DFT results

- LiNbO3-type ZnGeO3 [R3c]: DFT (PBEsol) min. optical phonon freq. at Γ (imag. as negative) 123.1 cm^-1, mean κ_lat (T = 300 K) 9.725 W/(m K), 300 K lattice thermal conductivity (LTC) transverse to the c axis 9.584 W/(m K), phonon thermal conductivity along the c-axis at 300 K 10.01 W/(m K), isotropic average of the lattice thermal conductivity tensor at 300 K in the absence of isotopic disorder 9.905 W/(m K)
- Cd3MgS2Se2 [R3m], (0001)-plane biaxial strain: +1%: hybrid DFT (HSE06) min. optical phonon freq. at Γ (imag. as negative) 42.97 cm^-1
- rhombohedral LaAlO3 [R-3c], +1.5% shear strain between [1-100] and [11-20]: DFT (r2SCAN) min. optical phonon freq. at Γ (imag. as negative) 37.58 cm^-1, average high-frequency dielectric constant 4.396, isotropically averaged refractive index n(λ → ∞) 2.097 [measured: unstrained LaAlO3 (R-3c): refractive index 2 (single crystal, at 611 nm); unstrained LaAlO3 (perovskite, R-3c): electronic permittivity 4.51 (single crystal, FTIR reflectivity with factorized TO-LO fit)]
- Pt4AuCu [P4/mmm]: PET-MAD-S 1.6 (machine-learned potential) min. optical phonon freq. at Γ (imag. as negative) 45.95 cm^-1
- HgCdMg2Se4 [Pm], (100)-plane biaxial strain: +1.5%: DFT (r2SCAN) min. optical phonon freq. at Γ (imag. as negative) 21.41 cm^-1
- AuAl [Pnma]: DFT (r2SCAN) min. optical phonon freq. at Γ (imag. as negative) 44.39 cm^-1
- MgNaCsSe2 [I-4m2]: DFT (PBEsol) min. optical phonon freq. at Γ (imag. as negative) 42.42 cm^-1, average high-frequency dielectric constant 4.425, E_onset (α = 10 μm⁻¹) 3.333 eV, R at 589 nm 17.91 %, 589 nm refractive index 2.468, imaginary refractive index (589 nm) 0.004
- GaZnCd4N2 [P-6m2]: PET-OMat-S (machine-learned potential) min. optical phonon freq. at Γ (imag. as negative) 11.71 cm^-1
- TiNaSe2 [I-4m2]: hybrid DFT (HSE06) min. optical phonon freq. at Γ (imag. as negative) 43.02 cm^-1
- Mo3TaW2 [P4mm]: EAM (force field) min. optical phonon freq. at Γ (imag. as negative) 85.72 cm^-1
- BiPtLaO6 [P312]: DFT (LDA) min. optical phonon freq. at Γ (imag. as negative) 89.56 cm^-1, average high-frequency dielectric constant 6.664, isotropically averaged refractive index n(λ → ∞) 2.581, optical anisotropy Δn (ne − no) -0.573
- Ga2HgSe2Te2 [C2]: DFT (r2SCAN) min. optical phonon freq. at Γ (imag. as negative) 38.19 cm^-1
- ScZrTi2As2 [I4mm], on the lattice of ScZrTi2Sb2: DFT (r2SCAN) min. optical phonon freq. at Γ (imag. as negative) 109.0 cm^-1
- Sr2Zn2GeSn [P-6m2]: PET-OMat-S (machine-learned potential) min. optical phonon freq. at Γ (imag. as negative) 38.79 cm^-1
- ScO2 (scandium dioxide) [C2/m], uniaxial strain ε = -1.5% along [100]: DFT (r2SCAN) min. optical phonon freq. at Γ (imag. as negative) 195.6 cm^-1
- Zr2MoRh [Fm-3m]: PET-MAD-S 1.6 (machine-learned potential) min. optical phonon freq. at Γ (imag. as negative) 153.7 cm^-1
- Ag4SnSb [P4/mmm], +0.5% biaxial strain in the (110) plane: DFT (r2SCAN) min. optical phonon freq. at Γ (imag. as negative) 39.17 cm^-1
- NiRh2ZnC [P4/mmm]: HISS min. optical phonon freq. at Γ (imag. as negative) 107.5 cm^-1
- AgLuRb2Cl6 [Fm-3m]: DFT (PBEsol) min. optical phonon freq. at Γ (imag. as negative) -48.13 cm^-1
- LaFClI [R3m], (0001)-plane biaxial strain: +0.75%: HSE06+D3 min. optical phonon freq. at Γ (imag. as negative) 77.51 cm^-1
- ZnCoSr2O2Se2 [P3m1], uniaxial strain ε = -1% along [11-20]: CHGNet 0.3.0+D3(BJ) (machine-learned potential) (remark: not the ground state) min. optical phonon freq. at Γ (imag. as negative) 51.36 cm^-1
- hexagonal lithium peroxide [P63/mmc], (0001)-plane biaxial strain: +0.8%: DFT (PBEsol) min. optical phonon freq. at Γ (imag. as negative) 133.6 cm^-1, 300 K lattice thermal conductivity (LTC) transverse to the c axis 5.632 W/(m K)
- AlBP2 [P3m1], +0.5% uniaxial strain along [1-100]: DFT (r2SCAN) min. optical phonon freq. at Γ (imag. as negative) 138.2 cm^-1, mean κ_lat (T = 300 K) 55.49 W/(m K), 300 K lattice thermal conductivity (LTC) transverse to the c axis 56.00 W/(m K), phonon thermal conductivity along the c-axis at 300 K 54.46 W/(m K), isotropic average of the lattice thermal conductivity tensor at 300 K in the absence of isotopic disorder 56.24 W/(m K)
- GaInBa6O10 [I-42m]: DFT (PBEsol) min. optical phonon freq. at Γ (imag. as negative) -43.63 cm^-1
- Cu2GeTe3 [Imm2], -1.5% uniaxial strain along [001]: DFT (PBEsol) min. optical phonon freq. at Γ (imag. as negative) 45.67 cm^-1
- L10 iron platinum, under uniaxial strain of +3% in the [100] direction, other dimensions fixed: hybrid DFT (HSE06) min. optical phonon freq. at Γ (imag. as negative) 148.4 cm^-1
- B5N2P2As [Imm2]: DFT (r2SCAN) min. optical phonon freq. at Γ (imag. as negative) 156.6 cm^-1
- InAl6Sb3As4 [C2/m]: PET-MAD-S 1.6 (machine-learned potential) min. optical phonon freq. at Γ (imag. as negative) 38.99 cm^-1
- Sn4SSe3 [R-3m], uniaxial strain ε = -3.6% along [1-100]: DFT (r2SCAN) min. optical phonon freq. at Γ (imag. as negative) -62.92 cm^-1
- Co2PdSn4 [R-3m], +0.75% biaxial strain in the (0001) plane: DFT (r2SCAN) min. optical phonon freq. at Γ (imag. as negative) 89.81 cm^-1
- Ru2AgCu3 [Amm2]: PET-OMat-S (machine-learned potential) min. optical phonon freq. at Γ (imag. as negative) 53.15 cm^-1
- RbKNaP [F-43m]: DFT (PBEsol) min. optical phonon freq. at Γ (imag. as negative) 89.28 cm^-1, optical anisotropy Δn (ne − no) 0.000